1. RbScS<sub>2</sub> (R-3m, rhombohedral): PBEsol volume 23.5 Å³ per atom; vs observed: volume 23.98 Å³/atom (293 K, diffraction)
2. Mg<sub>3</sub>Ni<sub>2</sub>As (Fd-3m, cubic): r²SCAN volume 15.3 Å³ per atom